Calculated properties

LaRuAl [Pnma] | r2SCAN | energy above the hull (EAH): 66 meV atom⁻¹ | energy of cohesion: 5.11 eV/atom | density of states at the Fermi level: 0.56 per eV per atom | bare electronic specific heat coefficient γ: 3.96 mJ/(mol K²) | theoretical density: 7.15 g cm⁻³
tetragonal Mo₂N | r2SCAN | energy above the hull (EAH): 44 meV atom⁻¹ | energy of cohesion: 5.67 eV/atom | density of states at the Fermi level: 0.67 per eV per atom | bare electronic specific heat coefficient γ: 4.74 mJ/(mol K²) | theoretical density: 9.54 g cm⁻³; vs observed: density = 9.3 g/cm³ (β, tetragonal)
PdSbAs [Pmn21] | r2SCAN+rVV10, harmonic, at constant volume | harmonic phonon specific heat Cph at 298 K using the r2SCAN functional: 71.1 J/(mol K)
La₃RhNTe [P2₁/m] | r2SCAN+rVV10 | energy above the hull (EAH): 112 meV atom⁻¹ | energy of cohesion: 5.62 eV/atom | density of states at the Fermi level: 0.50 per eV per atom | bare electronic specific heat coefficient γ: 7.14 mJ/(mol K²) | theoretical density: 6.12 g cm⁻³ | ΔEf with SOC: -1.314 eV/atom
Ni₈BeGe₃ [Pm], element: Be | a learned potential, harmonic, on a structure that the potential relaxed and DFT didn't | ω_upper/ω_lower of the lowest phonon gap (MLIP, 1 if none): 1.1 | vibrational zero-point energy calculated with a machine learning force field: 39.1 meV atom⁻¹ | MLIP vibrational entropy S_vib at 298 K: 338 J/(mol K) | beryllium phonon band centre from a machine-learned interatomic potential: 397 cm^-1 | single-axis rms vibrational amplitude of beryllium at 298 K with a machine learning interatomic potential: 0.099 Å
Ca₂UPuP₄ [P2/m] | r2SCAN | energy above the hull (EAH): 0.0 meV atom⁻¹ | energy of cohesion: 4.70 eV/atom | density of states at the Fermi level: 0.26 per eV per atom | bare electronic specific heat coefficient γ: 4.96 mJ/(mol K²) | theoretical density: 5.91 g cm⁻³ | ΔEf with SOC: -1.408 eV/atom
Co3Te4 [Fd-3m] | r2SCAN | energy above the hull (EAH): 58 meV atom⁻¹ | energy of cohesion: 3.41 eV/atom | density of states at the Fermi level: 0.25 per eV per atom | bare electronic specific heat coefficient γ: 4.20 mJ/(mol K²) | theoretical density: 7.45 g cm⁻³ | ΔEf with SOC: -0.079 eV/atom
NiMnN₂ [I-42d] | r2SCAN | energy above the hull (EAH): 139 meV atom⁻¹ | energy of cohesion: 4.53 eV/atom | density of states at the Fermi level: 0.38 per eV per atom | bare electronic specific heat coefficient γ: 3.56 mJ/(mol K²) | theoretical density: 5.74 g cm⁻³
Ag₃In [P-6m2] | PBEsol | softest optical mode frequency at q = 0 (negative if unstable): 56.37 cm^-1 | average linear thermal expansion coefficient at 300 K: 21.57 ppm/°C | linear thermal expansivity normal to the c-axis at 300 K: 25.97 ppm/°C | linear thermal expansion coefficient parallel to the c axis at 300 K: 12.78 ppm/°C | average Grüneisen parameter at 300 K: 2.714 | constant-pressure heat capacity at 300 K: 103.60 J/(mol K); vs observed: Ag3In (alloy, P63/mmc): linear thermal expansion coefficient = 18.63 10⁻⁶/K (343 to 523 K, thermomechanical analysis)
Eu₂O₂Te [I4/mmm] | r2SCAN | energy above the hull (EAH): 5 meV atom⁻¹ | energy of cohesion: 5.15 eV/atom | density of states at the Fermi level: 1.03 per eV per atom | bare electronic specific heat coefficient γ: 12.10 mJ/(mol K²) | theoretical density: 7.27 g cm⁻³ | ΔEf with SOC: -2.714 eV/atom
Sr₅CaS₆ [C2/m] | r2SCAN+rVV10 | vibrational entropy at 50 K: 32 J/(mol K) | vibrational entropy at 100 K: 124 J/(mol K) | vibrational entropy at 200 K: 282 J/(mol K) | vibrational entropy at 298 K: 391 J/(mol K) | vibrational entropy at 600 K: 594 J/(mol K) | vibrational entropy at 1000 K: 745 J/(mol K)
YPd₅Ga₂ [Immm] | r2SCAN | energy above the hull (EAH): 95 meV atom⁻¹ | energy of cohesion: 4.49 eV/atom | density of states at the Fermi level: 0.42 per eV per atom | bare electronic specific heat coefficient γ: 8.00 mJ/(mol K²) | theoretical density: 9.27 g cm⁻³
CoRh₂ [P-3m1] | r2SCAN | energy above the hull (EAH): 55 meV atom⁻¹ | energy of cohesion: 5.17 eV/atom | density of states at the Fermi level: 1.18 per eV per atom | bare electronic specific heat coefficient γ: 8.34 mJ/(mol K²) | theoretical density: 11.29 g cm⁻³
NbVMn₂ [P4/mmm], (110) surface plane, 6.2 Å film | PBEsol+DMFT | electronic heat capacity coefficient: 20.000 mJ/(mol K²)
Ta₃SiC₂ [P6₃/mmc] | r2SCAN | energy above the hull (EAH): 77 meV atom⁻¹ | energy of cohesion: 7.87 eV/atom | density of states at the Fermi level: 0.47 per eV per atom | bare electronic specific heat coefficient γ: 6.60 mJ/(mol K²) | theoretical density: 12.87 g cm⁻³ | ΔEf with SOC: -0.576 eV/atom
RuAl2Sn4 [C2] | PET-MAD, harmonic, on a structure that the potential relaxed and DFT didn't | ω_upper/ω_lower of the lowest phonon gap (MLIP, 1 if none): 1 | vibrational zero-point energy calculated with a machine learning force field: 32.8 meV atom⁻¹ | MLIP vibrational entropy S_vib at 298 K: 246.4 J/(mol K)
YScO3 [R-3] | r2SCAN | vibrational entropy at 50 K: 4.0 J/(mol K) | vibrational entropy at 100 K: 18.5 J/(mol K) | vibrational entropy at 200 K: 58.0 J/(mol K) | vibrational entropy at 298 K: 93.5 J/(mol K) | vibrational entropy at 600 K: 170.0 J/(mol K) | vibrational entropy at 1000 K: 231.0 J/(mol K)
a-Si₂₁.₅Mg₁₅.₉B₃.₃O₅₀.₅N₈.₉ | r2SCAN+rVV10 (remark: a learned potential made the glass) | vibrational entropy at 300 K: 1.68 k_B per atom | zero-point vibrational energy: 97.4 meV atom⁻¹
Hf₃Zr₄Fe₂ [P-1] | r2SCAN | energy above the hull (EAH): 167 meV atom⁻¹ | energy of cohesion: 5.62 eV/atom | density of states at the Fermi level: 0.98 per eV per atom | bare electronic specific heat coefficient γ: 20.79 mJ/(mol K²) | theoretical density: 9.32 g cm⁻³ | ΔEf with SOC: 0.056 eV/atom
Ba13Ca3 [Amm2] | r2SCAN | energy of cohesion: 2.08 eV/atom | density of states at the Fermi level: 0.50 per eV per atom | bare electronic specific heat coefficient γ: 18.9 mJ/(mol K²) | theoretical density: 3.18 g cm⁻³
Y₃Sc₂Mg [P4/mmm] | r2SCAN | energy above the hull (EAH): 54 meV atom⁻¹ | energy of cohesion: 3.67 eV/atom | density of states at the Fermi level: 0.75 per eV per atom | bare electronic specific heat coefficient γ: 10.62 mJ/(mol K²) | theoretical density: 3.67 g cm⁻³
Sr₃Ag₄Sn₄ [Immm] | r2SCAN | energy above the hull (EAH): 73 meV atom⁻¹ | energy of cohesion: 3.13 eV/atom | density of states at the Fermi level: 0.49 per eV per atom | bare electronic specific heat coefficient γ: 12.6 mJ/(mol K²) | theoretical density: 6.43 g cm⁻³ | ΔEf with SOC: -0.416 eV/atom
MgSnN₂ [R-3m] | r2SCAN, harmonic, at constant volume | harmonic phonon specific heat Cph at 298 K using the r2SCAN functional: 76.4 J/(mol K)
RhSbSe₄ [C2/m] | r2SCAN+rVV10 | isochoric heat capacity CV at T = 50 K: 41.4 J/(mol K) | isochoric heat capacity CV at T = 100 K: 96.0 J/(mol K) | isochoric heat capacity CV at T = 200 K: 132.6 J/(mol K) | isochoric heat capacity CV at T = 298 K: 141.6 J/(mol K) | isochoric heat capacity CV at T = 600 K: 147.6 J/(mol K) | isochoric heat capacity CV at T = 1000 K: 148.8 J/(mol K)